compound	space group	system	theory	remark	result	expt.
L21 AlPd2Hf	-	-	TPSS	-	density of states within about 0.2 eV of the Fermi level 0.586 states/eV per atom; mean Fermi velocity 4.665 10⁵ m/s	-
AlB2-type niobium diboride	P6/mmm, #191	-	DFT (PBE)	-	density of states within about 0.2 eV of the Fermi level 0.358 states/eV per atom; mean Fermi velocity 7.869 10⁵ m/s; Drude plasma energy (mean over directions) 8.279 eV; Drude plasma energy (in the basal plane) 8.182 eV; Drude plasma energy (along c) 8.470 eV; resistivity times mean free path, ρλ (mean over directions) 6.151 10⁻¹⁶ Ω m²	-
CuIr	P4/mmm, #123	-	DFT (r2SCAN)	-	density of states within about 0.2 eV of the Fermi level 1.464 states/eV per atom; mean Fermi velocity 3.573 10⁵ m/s; shear modulus (Hill average) 78.41 GPa; Young's modulus (Hill average) 213.1 GPa; elastic constant C11 382.9 GPa; elastic constant C12 209.3 GPa	-
VTaC2	P3m1, #156	in the TaSiC2 lattice	DFT (PBE)	-	density of states within about 0.2 eV of the Fermi level 0.807 states/eV per atom; mean Fermi velocity 3.105 10⁵ m/s	-
AlAg	P213, #198	-	DFT (PBE)	-	density of states within about 0.2 eV of the Fermi level 0.243 states/eV per atom	-
WTiC	P3m1, #156	-	DFT (PBEsol)	-	density of states within about 0.2 eV of the Fermi level 0.345 states/eV per atom; mean Fermi velocity 2.228 10⁵ m/s; shear modulus (Hill average) 125.0 GPa; Young's modulus (Hill average) 322.6 GPa; elastic constant C11 475.1 GPa; elastic constant C12 171.1 GPa	-
CsCl-type HgLa	Pm-3m, #221	-	DFT (PBEsol)	-	density of states within about 0.2 eV of the Fermi level 1.355 states/eV per atom; mean Fermi velocity 3.554 10⁵ m/s; shear modulus (Hill average) 16.90 GPa; Young's modulus (Hill average) 46.26 GPa; elastic constant C11 69.11 GPa; elastic constant C12 53.37 GPa	-
hcp zinc	-	-	PW91	-	density of states within about 0.2 eV of the Fermi level 0.193 states/eV per atom; mean Fermi velocity 14.63 10⁵ m/s; Drude plasma energy (mean over directions) 9.231 eV; Drude plasma energy (in the basal plane) 8.665 eV; Drude plasma energy (along c) 10.27 eV; resistivity times mean free path, ρλ (mean over directions) 9.246 10⁻¹⁶ Ω m²	plasma energy 10 eV
rock-salt indium nitride	-	-	DFT (PBEsol)	doubtful	density of states within about 0.2 eV of the Fermi level 0.009 states/eV per atom	-
K (potassium)	Im-3m, #229	under an applied pressure of 2 GPa	r²SCAN+rVV10	-	density of states within about 0.2 eV of the Fermi level 0.626 states/eV per atom; mean Fermi velocity 9.000 10⁵ m/s	-
CuGeP2	I-42d, #122	-	DFT (PBEsol)	-	density of states within about 0.2 eV of the Fermi level 0.485 states/eV per atom; shear modulus (Hill average) 18.95 GPa; Young's modulus (Hill average) 53.26 GPa; elastic constant C11 103.1 GPa; elastic constant C12 96.18 GPa; elastic constant C13 79.54 GPa	-
white tin (tin)	-	under biaxial strain of +2.4% in the (001) plane	DFT (PBEsol)	-	density of states within about 0.2 eV of the Fermi level 0.487 states/eV per atom; mean Fermi velocity 12.91 10⁵ m/s; Drude plasma energy (mean over directions) 9.209 eV; Drude plasma energy (in the basal plane) 9.497 eV; Drude plasma energy (along c) 8.604 eV; resistivity times mean free path, ρλ (mean over directions) 8.034 10⁻¹⁶ Ω m²	-
Ni2LaP2	I4/mmm, #139	in the CaNi2P2 lattice	DFT (PBEsol)	-	density of states within about 0.2 eV of the Fermi level 0.341 states/eV per atom; Drude plasma energy (mean over directions) 4.150 eV; Drude plasma energy (in the basal plane) 3.910 eV; Drude plasma energy (along c) 4.592 eV; resistivity times mean free path, ρλ (mean over directions) 14.69 10⁻¹⁶ Ω m²; resistivity times mean free path, ρλ (in the basal plane) 16.51 10⁻¹⁶ Ω m²	-
SbGaP2	R3m, #160	-	DFT (r2SCAN)	-	density of states within about 0.2 eV of the Fermi level 0.065 states/eV per atom	-
HfZr3N4	P4/mmm	-	DFT (r2SCAN)	-	density of states within about 0.2 eV of the Fermi level 0.306 states/eV per atom; shear modulus (Hill average) 160.0 GPa; Young's modulus (Hill average) 400.1 GPa; elastic constant C11 466.5 GPa; elastic constant C12 216.0 GPa; elastic constant C13 115.7 GPa	-
HfWTiC	P-6m2	-	optB86b-vdW	-	density of states within about 0.2 eV of the Fermi level 0.971 states/eV per atom	-
AlMoWNi	F-43m, #216	-	DFT (PBE)	-	density of states within about 0.2 eV of the Fermi level 0.828 states/eV per atom; mean Fermi velocity 3.087 10⁵ m/s	-
sobolevskite (BiPd)	-	in the PdTe lattice	DFT (PBEsol)	-	density of states within about 0.2 eV of the Fermi level 0.439 states/eV per atom; mean Fermi velocity 8.744 10⁵ m/s	-
CuIrW2	Pmm2, #25	-	RPBE	-	density of states within about 0.2 eV of the Fermi level 0.644 states/eV per atom; mean Fermi velocity 4.021 10⁵ m/s	-
α-zirconium	-	-	DFT (PBEsol)	-	density of states within about 0.2 eV of the Fermi level 1.021 states/eV per atom; mean Fermi velocity 3.343 10⁵ m/s; shear modulus (Hill average) 31.60 GPa; Young's modulus (Hill average) 85.67 GPa; elastic constant C11 144.8 GPa; elastic constant C12 70.34 GPa	shear modulus 34.1 GPa (hcp), Young's modulus 96 GPa (hcp), C11 143.4 GPa (hcp, single crystal, 298 K), C12 72.8 GPa (single crystal, ultrasonic)
InBSbP	P3m1, #156	-	DFT (r2SCAN)	-	density of states within about 0.2 eV of the Fermi level 0.297 states/eV per atom; mean Fermi velocity 7.722 10⁵ m/s	-
AlCuHf2	Fm-3m, #225	-	DFT (r2SCAN)	doubtful	density of states within about 0.2 eV of the Fermi level 0.359 states/eV per atom	-
AgLi	Pm-3m, #221	in the ScAg lattice	rSCAN	-	density of states within about 0.2 eV of the Fermi level 0.292 states/eV per atom	-
NbRuN	P4/nmm, #129	-	DFT (PBEsol)	-	density of states within about 0.2 eV of the Fermi level 0.724 states/eV per atom; Drude plasma energy (mean over directions) 4.511 eV; Drude plasma energy (in the basal plane) 5.175 eV; Drude plasma energy (along c) 2.737 eV; resistivity times mean free path, ρλ (mean over directions) 10.54 10⁻¹⁶ Ω m²; resistivity times mean free path, ρλ (in the basal plane) 8.234 10⁻¹⁶ Ω m²	-
C15 Laves phase Pt2Ba	-	-	DFT-LDA	-	density of states within about 0.2 eV of the Fermi level 0.563 states/eV per atom	-
AlB2-type TiB2	P6/mmm	-	DFT (PBE)	-	density of states within about 0.2 eV of the Fermi level 0.135 states/eV per atom; Drude plasma energy (along c) 3.364 eV; resistivity times mean free path, ρλ (mean over directions) 23.21 10⁻¹⁶ Ω m²; resistivity times mean free path, ρλ (in the basal plane) 21.22 10⁻¹⁶ Ω m²; resistivity times mean free path, ρλ (along c) 28.55 10⁻¹⁶ Ω m²	-
ZrNbC	R3m	on the lattice of TiNbC	AM05	-	density of states within about 0.2 eV of the Fermi level 0.638 states/eV per atom; mean Fermi velocity 4.004 10⁵ m/s	-
TiNaSe2	R-3m, #166	-	LAK	-	density of states within about 0.2 eV of the Fermi level 0.325 states/eV per atom; mean Fermi velocity 2.445 10⁵ m/s; spin polarisation near the Fermi level 89.43 %; largest spin moment on one atom 0.850 μB	-
SnSTe	P3m1, #156	-	LDA (VWN)	-	density of states within about 0.2 eV of the Fermi level 0.339 states/eV per atom	-
NbRu2Al	P4/mmm	-	DFT (PBE)	-	density of states within about 0.2 eV of the Fermi level 0.179 states/eV per atom; mean Fermi velocity 5.146 10⁵ m/s	-
Cu3Al	Pm-3n	on the lattice of Mo3Al	DFT (r2SCAN)	doubtful	density of states within about 0.2 eV of the Fermi level 0.287 states/eV per atom	-
Heusler GaPd2Sc	-	-	rev-vdW-DF2	-	density of states within about 0.2 eV of the Fermi level 0.492 states/eV per atom; mean Fermi velocity 6.300 10⁵ m/s	-